First-principles data

* ScNb0.35Ta0.65O4 (P2/c), random alloy: hybrid DFT (HSE06) calculated band gap with spin-orbit coupling 5.36 eV, calculated gap bowing 1.01 eV
* ZrTiCu<sub>2</sub> (Fm-3m, No. 225): DFT (r2SCAN) colour CIELAB (L*) 69, colour CIELAB (a*) 10, colour CIELAB (b*) -3, colour CIELAB (C*) 10
* NbNiPt<sub>2</sub> (Pmmn, No. 59): DFT (r2SCAN) nearest neighbours (Nb–Pt) 2.67 Å, nearest neighbours (Nb–Ni) 2.70 Å
* Ge<sub>4</sub>TeSe<sub>3</sub> (R3m, No. 160): HSE06 + spin-orbit coupling undoped conductivity over relaxation time (300 K) 0.028 ×10¹⁸ per Ω m s, undoped conductivity over relaxation time (600 K) 0.57 ×10¹⁸ per Ω m s, undoped conductivity over relaxation time (900 K) 2.1 ×10¹⁸ per Ω m s
* LuAlNb<sub>2</sub>O<sub>8</sub> (Cm, No. 8): DFT (r2SCAN) mean electron effective mass 1.25 electron masses
* In2GaBi (P21/m): r²SCAN+rVV10 interband ε2 (3 eV) 7.7, interband ε2 (5 eV) 2.8
* TmOI (P4/nmm, No. 129), Te<sub>I</sub> defect: hybrid DFT (HSE06) (remark: 4f levels left out) transition level above valence band (+3/+2) 0.13 eV, transition level below conduction band (+3/+2) 4.14 eV, transition level above valence band (+2/+1) 0.17 eV, transition level below conduction band (+2/+1) 4.10 eV, transition level above valence band (+1/0) 1.13 eV, transition level below conduction band (+1/0) 3.14 eV
* Rh<sub>3</sub>GeBi<sub>2</sub> (Cmc2<sub>1</sub>, No. 36): DFT (r2SCAN) interband ε2 (3 eV) 16, interband ε2 (5 eV) 9.7
* V<sub>10</sub>Mn(100) surface (C2/m, No. 12), 6.9 Å thick: r²SCAN+rVV10 work function 3.96 eV
* Hf<sub>6</sub>Ta<sub>3</sub>Sn<sub>4</sub>C<sub>6</sub>(0001) surface (P6<sub>3</sub>/mmc, No. 194): DFT (r2SCAN) work function 5.06 eV
* Au<sub>4</sub>In<sub>3</sub>Sn (Pmm2, No. 25): DFT (r2SCAN) states at Fermi level with spin-orbit coupling 0.30 per eV per atom
* YPt4Au (F-43m): DFT (r2SCAN) volume 17.7 Å³ per atom
* BaSrCu<sub>2</sub>As<sub>2</sub> (P-3m1, No. 164): DFT (r2SCAN) nearest neighbours (Cu–As) 2.48 Å, nearest neighbours (Sr–Cu) 3.26 Å, nearest neighbours (Ba–As) 3.40 Å
* Sr<sub>3</sub>Ni<sub>4</sub>Ge<sub>4</sub>(010) surface (Immm, No. 71), terminated by Sr<sub>3</sub>Ni<sub>4</sub>Ge<sub>4</sub> over Sr<sub>3</sub>Ni<sub>4</sub>Ge<sub>4</sub>: DFT (r2SCAN) work function 3.62 eV
* Zr<sub>2</sub>TcTl (P4/mmm, No. 123): DFT (r2SCAN) electrons per atom (filled shells, Tl 6p) 2.3, band centre from the Fermi level (filled shells, Tl 6p) -2.68 eV
* PbGe<sub>2</sub>Cl<sub>6</sub> (C2/m, No. 12): r²SCAN+rVV10 hole mass (harmonic mean over directions) 2.546 m_e
* rhombohedral LaFeO<sub>3</sub>: r²SCAN+U largest atomic moment 3.92 μB, magnetisation 0.00 T, lead of parallel spins over the best other order -252 meV per magnetic atom [lab value: LaFeO3 (Pnma): ordered moment = 4.4 μB (for Fe, at 110 K, by neutron diffraction, on a polycrystal); LaFeO3 (orthoferrite (perovskite), Pnma): saturation magnetisation = 0.00829 T (298 K, weak net moment of canted antiferromagnet)]
* Sr<sub>2</sub>Bi<sub>2</sub>O<sub>2</sub>Se<sub>3</sub> (C2/m, No. 12), H<sub>i</sub> defect: hybrid DFT (HSE06) transition level above valence band (+1/-1) 1.30 eV, transition level below conduction band (+1/-1) 0.39 eV
* SrCaNi<sub>2</sub>As<sub>2</sub> (P-3m1, No. 164): DFT (r2SCAN) calculated band gap 0.00 eV
* Ga_(Ge,Si) at the NiSi<sub>0.5</sub>Ge<sub>0.5</sub>(10-1)/Si<sub>0.5</sub>Ge<sub>0.5</sub>(111) interface, 1.88×10¹⁴ cm⁻²: DFT (r2SCAN) (remark: an idealized interface; this method failed its lab check) segregation energy (from the interior of Si0.5Ge0.5) -0.91 eV, segregation energy (from the interior of NiSi0.5Ge0.5) -0.22 eV, partition energy (inside NiSi0.5Ge0.5 less inside Si0.5Ge0.5) -0.69 eV, shift of the electron barrier (doped less clean) 0.12 eV
* Fe<sub>2</sub>(C<sub>2</sub>O<sub>4</sub>)(HPO<sub>4</sub>)<sub>2</sub>·4H<sub>2</sub>O (P2<sub>1</sub>/c, No. 14): r²SCAN+U+rVV10 electron density of states mass 34 m_e, effective density of conduction states at 300 K 4.9e+21 per cm³, distance to the next conduction band of its spin 0.00 eV, hole mass 27 m_e, hole density of states mass 13 m_e, effective density of valence states at 300 K 1.2e+21 per cm³
* InSnSb (P3m1): DFT-PBEsol (remark: doubtful) density of states within about 0.4 eV of the Fermi level 0.492 states/eV per atom
* ZrOTe (P4/nmm, No. 129), T/K = 600: r²SCAN+rVV10 frequency below which heat is carried (50%) 59 cm-1, frequency below which heat is carried (90%) 414 cm-1
* Bi<sub>15</sub>Po<sub>2</sub>O<sub>16</sub>Cl<sub>15</sub> (P4mm, No. 99): r²SCAN+rVV10 net magnetic moment 0.00 μB per atom
* NaCu<sub>2</sub>AsTe<sub>4</sub> (I-42m, No. 121): hybrid DFT (HSE06) formation energy -0.26 eV per atom
* Cd<sub>3</sub>ZnS<sub>4</sub> (P-43m, No. 215), V<sub>S</sub> defect, optimal growth conditions for forming the defect: r²SCAN with HSE06 band edges formation energy with Fermi level at valence band top (charge +2) -1.23 eV, formation energy with Fermi level at valence band top (charge +1) 0.46 eV, formation energy with Fermi level at valence band top (charge 0) 1.17 eV, formation energy with Fermi level at valence band top (charge -1) 4.11 eV, formation energy with Fermi level at valence band top (charge -2) 6.83 eV
* Ru<sub>2</sub>CoAl<sub>3</sub> (P4/mmm, No. 123), V<sub>Al</sub> (q = 0) defect (8-fold site), 24-atom supercell, referenced to the pure elements: DFT-PBEsol formation energy 4.58 eV
* ZrFe<sub>4</sub>Si<sub>2</sub>(120) surface (Pnnm, No. 58): DFT (r2SCAN) surface energy 2.14 J/m²
* In<sub>0.08</sub>As<sub>0.2</sub>Te<sub>0.26</sub>Se<sub>0.46</sub> glass: r²SCAN+rVV10 (remark: a learned potential made the glass; this method failed its lab check; its conductivities tend to be low) Allen-Feldman thermal conductivity at 300 K 0.141 W/(m K), thermal diffusivity at 300 K 0.110 mm²/s
* HfO2 (Pca21), Fe on Hf's site: r²SCAN with HSE06 band edges unpaired electrons (charge +1) 3, unpaired electrons (charge 0) 4, unpaired electrons (charge -1) 5, unpaired electrons (charge -2) 4, unpaired electrons (charge -3) 3, unpaired electrons (charge -4) 2
* CsDyS<sub>2</sub> (P6<sub>3</sub>/mmc, No. 194), T/K = 600: r²SCAN+rVV10 lattice thermal conductivity 1.9 W/(m K), isotopically pure lattice thermal conductivity 1.9 W/(m K), lattice thermal conductivity in 100 nm grains 1.5 W/(m K), lattice thermal diffusivity 1.3 mm²/s, isochoric heat capacity 1.44 MJ/(m³ K), heat capacity weighted anharmonic linewidth percent of frequency 3.8
* Y<sub>3</sub>Au<sub>3</sub>Bi<sub>4</sub> (I-43d, No. 220), Te<sub>Bi</sub> defect: r²SCAN+rVV10 with HSE06 band edges transition level above valence band (+1/0) 0.74 eV, transition level below conduction band (+1/0) 0.00 eV